{"formula": "TaVMoRu", "sg": "P4mm", "xc": "r2SCAN meta-GGA", "formation energy [eV per atom]": -0.31}
{"formula": "tantalum nickel sulfide (Ta2NiS5)", "sg": "Cmcm", "xc": "r2SCAN+rVV10, corrected for spin-orbit coupling", "formation energy [eV per atom]": -1.06}
{"formula": "Sc5Rh6Cu", "sg": "Immm", "xc": "r2SCAN meta-GGA", "formation energy [eV per atom]": -0.92}
{"formula": "LiFeO6Cl", "sg": "P312", "xc": "TM", "formation energy [eV per atom]": -0.52}
{"formula": "magnesium niobate (MgNb2O6)", "sg": "P2_1/c", "xc": "r2SCAN meta-GGA", "formation energy [eV per atom]": -2.91, "experiment": "MgNb2O6 (Pbcn): formation enthalpy -2576 kJ/mol (powder, DSC heat of reaction of MgO with Nb2O5)"}
{"formula": "Sr4SeSTe2", "sg": "Pmm2", "xc": "r2SCAN meta-GGA", "formation energy [eV per atom]": -2.19}
{"formula": "Li2HgSiSSe3", "sg": "Cm", "xc": "r2SCAN meta-GGA", "formation energy [eV per atom]": -0.88}
{"formula": "CrMn6Ge6", "sg": "P6/mmm", "xc": "r2SCAN meta-GGA", "formation energy [eV per atom]": -0.09}
{"formula": "Cs2TiClBr5", "sg": "I4mm", "xc": "PET-MAD-S 1.6 (machine-learned potential)", "formation energy [eV per atom]": -1.93}
{"formula": "MnCo2InN", "sg": "P4/mmm", "xc": "MACE-MPA-0 (machine-learned potential)", "formation energy [eV per atom]": -0.15}
{"formula": "CrB-type VB", "sg": "Cmcm", "xc": "DFT (PBEsol)", "formation energy [eV per atom]": -0.91, "experiment": "formation enthalpy -138.49 kJ/mol (298 K)"}
{"formula": "Y2SnAs", "sg": "R-3m", "xc": "r2SCAN+rVV10", "formation energy [eV per atom]": -1.27}